DFT results

Crystal  Space group  Method  Result  measured
Y$_{6}$S$_{5}$  C2/m  r²SCAN  energy above the hull (EAH) 0.0 meV/atom; energy of cohesion 5.66 eV atom⁻¹; DOS(E$_{F}$) 0.43 per eV per atom; unrenormalized Sommerfeld coefficient γ$_{0}$ 11.2 mJ/(mol K²); D$_{calc}$ 4.64 g cm⁻³  -
Al$_{2}$(CN$_{2}$)$_{3}$  R-3c  r2SCAN, quasi-harmonic to first order, at constant pressure, with the electrons' part, if any  C$_{p}$(300 K) from r2SCAN 163 J/(mol K)  -
Y$_{3}$Cu$_{2}$Ga$_{3}$  Cmcm  r²SCAN  energy above the hull (EAH) 17 meV/atom; energy of cohesion 4.19 eV atom⁻¹; DOS(E$_{F}$) 0.52 per eV per atom; unrenormalized Sommerfeld coefficient γ$_{0}$ 9.84 mJ/(mol K²); D$_{calc}$ 6.24 g cm⁻³  -
BaLaMnSe$_{3}$  Cmcm  r2SCAN+rVV10  energy above the hull (EAH) 105 meV/atom; energy of cohesion 4.85 eV atom⁻¹; DOS(E$_{F}$) 0.41 per eV per atom; unrenormalized Sommerfeld coefficient γ$_{0}$ 5.82 mJ/(mol K²); D$_{calc}$ 5.55 g cm⁻³  -
Ba$_{2}$MnTiO$_{6}$  R-3m  r2SCAN+U  lattice vibrational entropy at 50 K 15 J/(mol K); lattice vibrational entropy at 100 K 54 J/(mol K); lattice vibrational entropy at 200 K 139 J/(mol K); lattice vibrational entropy at 298 K 210 J/(mol K); lattice vibrational entropy at 600 K 363 J/(mol K); lattice vibrational entropy at 1000 K 486 J/(mol K)  -
TaP$_{4}$  C2/c  r²SCAN  energy above the hull (EAH) 75 meV/atom; energy of cohesion 4.68 eV atom⁻¹; DOS(E$_{F}$) 0.34 per eV per atom; unrenormalized Sommerfeld coefficient γ$_{0}$ 3.95 mJ/(mol K²); D$_{calc}$ 5.86 g cm⁻³; E$_{form}$ (SOC) -0.375 eV atom⁻¹  -
Al  Pm-3n  r²SCAN  energy above the hull (EAH) 93 meV/atom; energy of cohesion 3.50 eV atom⁻¹; DOS(E$_{F}$) 0.41 per eV per atom; unrenormalized Sommerfeld coefficient γ$_{0}$ 0.96 mJ/(mol K²); D$_{calc}$ 2.75 g cm⁻³  Al (Fm-3m): cohesive energy = 330 kJ/mol (sublimation enthalpy at 298 K), Sommerfeld coefficient = 1.35 mJ/(mol K²) (from the low-temperature heat capacity); Al (fcc, Fm-3m): density = 2.7 g/cm³
U$_{3}$Ir$_{3}$Sb$_{4}$  I-43d  r²SCAN  energy above the hull (EAH) 0.0 meV/atom; energy of cohesion 5.47 eV atom⁻¹; DOS(E$_{F}$) 0.85 per eV per atom; unrenormalized Sommerfeld coefficient γ$_{0}$ 20.1 mJ/(mol K²); D$_{calc}$ 13 g cm⁻³; E$_{form}$ (SOC) -0.704 eV atom⁻¹  -